ScAgCd2 (Fm-3m), +1.6% biaxial strain in the (111) plane by SevenNet-l3i5 (machine-learned potential) => lowest optical phonon at the zone centre (negative if imaginary) 77.10 cm⁻¹
cubic ordered Cr3Al0.5Ga0.5N (Fm-3m, cubic) by r²SCAN => lowest optical phonon at the zone centre (negative if imaginary) 134.1 cm⁻¹
monoclinic Cu2ZnGeS3Te (Cm, monoclinic), applied [001]–[010] shear of +3% by GGA-PBEsol => lowest optical phonon at the zone centre (negative if imaginary) 67.08 cm⁻¹
Cs2SeF2Cl4 (I4/mmm), +1.5% uniaxial strain along [110] by GGA-PBEsol => lowest optical phonon at the zone centre (negative if imaginary) -29.55 cm⁻¹, mean electronic relative permittivity 3.036, long-wavelength refractive index (mean over directions) 1.742
Cd5ZnS3Se3 (R3) by GGA-PBEsol => lowest optical phonon at the zone centre (negative if imaginary) 38.55 cm⁻¹
rhombohedral In2Al5Sb4As3 (R3m, rhombohedral) by r²SCAN => lowest optical phonon at the zone centre (negative if imaginary) 28.36 cm⁻¹
monoclinic ordered Ba0.5Ca0.5I0.25Br1.75 (Cm, monoclinic) by r2SCAN+D3(BJ) => lowest optical phonon at the zone centre (negative if imaginary) 16.42 cm⁻¹
rhombohedral scandium magnesium aluminum oxide (ScMg3AlO6) (R3m, rhombohedral) by MACE-MPA-0 (machine-learned potential) => lowest optical phonon at the zone centre (negative if imaginary) 82.79 cm⁻¹
chalcopyrite CdSiP2 by GGA-PBEsol => lowest optical phonon at the zone centre (negative if imaginary) 63.92 cm⁻¹, mean lattice thermal conductivity at 300 K 12.06 W/(m K), lattice thermal conductivity across the c axis at 300 K 12.45 W/(m K), lattice thermal conductivity along the c axis at 300 K 11.28 W/(m K), mean lattice thermal conductivity at 300 K with a single isotope of each element 12.42 W/(m K) [measured: thermal conductivity = 13.6 W/(m K) (chalcopyrite, single crystal), thermal conductivity = 13.6 W/(m K) (295 K)]
TaGe2 (Fddd) by HSE => lowest optical phonon at the zone centre (negative if imaginary) 105.8 cm⁻¹
ZrNbWAl9 (Fmm2) by GGA-PBEsol => lowest optical phonon at the zone centre (negative if imaginary) 111.6 cm⁻¹
ScNbMoGa (P4mm), -0.5% biaxial strain in the (110) plane by PET-OMat-S (machine-learned potential) => lowest optical phonon at the zone centre (negative if imaginary) 124.7 cm⁻¹
rhombohedral calcium scandium sulfide (CaScS2) (R-3m, rhombohedral) by GGA-PBEsol => lowest optical phonon at the zone centre (negative if imaginary) 189.3 cm⁻¹, resistivity from phonons at 300 K (in the basal plane) 19.89 μΩ cm, resistivity from phonons at 300 K (along c) 26.01 μΩ cm, electron-phonon coupling constant λ 0.305, electrons' mean free path at 300 K 7.332 nm
tetragonal manganese indium germanide (Mn2InGe) (P4/mmm, tetragonal) by PET-OMat-S (machine-learned potential) => lowest optical phonon at the zone centre (negative if imaginary) 83.21 cm⁻¹
rhombohedral strontium gold phosphide (Sr2AuP) (R-3m, rhombohedral) by PET-MAD-S 1.6 (machine-learned potential) => lowest optical phonon at the zone centre (negative if imaginary) 54.90 cm⁻¹, mean lattice thermal conductivity at 300 K 1.263 W/(m K), lattice thermal conductivity across the c axis at 300 K 1.307 W/(m K), lattice thermal conductivity along the c axis at 300 K 1.173 W/(m K), mean lattice thermal conductivity at 300 K with a single isotope of each element 1.263 W/(m K)
tetragonal cadmium arsenide (CdAs2) (I4122, tetragonal), -4.5% (110) biaxial strain, out-of-plane dimension fixed by optPBE-vdW => lowest optical phonon at the zone centre (negative if imaginary) 32.14 cm⁻¹
trigonal ordered Cd0.75Hg0.25S0.25Te0.75 (P3m1, trigonal), uniaxially strained by -1.5% along [11-20], zero transverse strain by SOGGA11 => lowest optical phonon at the zone centre (negative if imaginary) 21.56 cm⁻¹
hexagonal zinc molybdenum nitride (ZnMoN2) (P63/mmc, hexagonal) by GGA-PBEsol => lowest optical phonon at the zone centre (negative if imaginary) 67.28 cm⁻¹, mean electronic relative permittivity 14.22, long-wavelength refractive index (mean over directions) 3.772
cubic ordered Cd0.75Zn0.25S (P-43m, cubic) by GGA-PBEsol => lowest optical phonon at the zone centre (negative if imaginary) 53.37 cm⁻¹, mean lattice thermal conductivity at 300 K 11.34 W/(m K), mean lattice thermal conductivity at 300 K with a single isotope of each element 11.98 W/(m K)
monoclinic potassium sodium tin oxide (K2Na2SnO4) (C2/m, monoclinic), same cell size and shape as K2Na2PbO4 by GGA-PBEsol => lowest optical phonon at the zone centre (negative if imaginary) 83.54 cm⁻¹
rhombohedral strontium bismuth zirconium oxide (SrBi2ZrO6) (R3, rhombohedral), at 8 GPa by r²SCAN => lowest optical phonon at the zone centre (negative if imaginary) 95.49 cm⁻¹, mean electronic relative permittivity 5.401, long-wavelength refractive index (mean over directions) 2.324, birefringence (extraordinary less ordinary index) -0.098
orthorhombic gold fluoride (AuF2) (Cmce, orthorhombic) by HSE06+D3(BJ) => lowest optical phonon at the zone centre (negative if imaginary) -410.9 cm⁻¹
hexagonal ruthenium germanide (RuGe) (P6/mmm, hexagonal), same cell size and shape as FeGe by r²SCAN => lowest optical phonon at the zone centre (negative if imaginary) -129.5 cm⁻¹
MgAgPdAu (Pmmm) by GGA-PBEsol => lowest optical phonon at the zone centre (negative if imaginary) 104.7 cm⁻¹, electron-phonon coupling constant λ 0.105, electrons' mean free path at 300 K 42.38 nm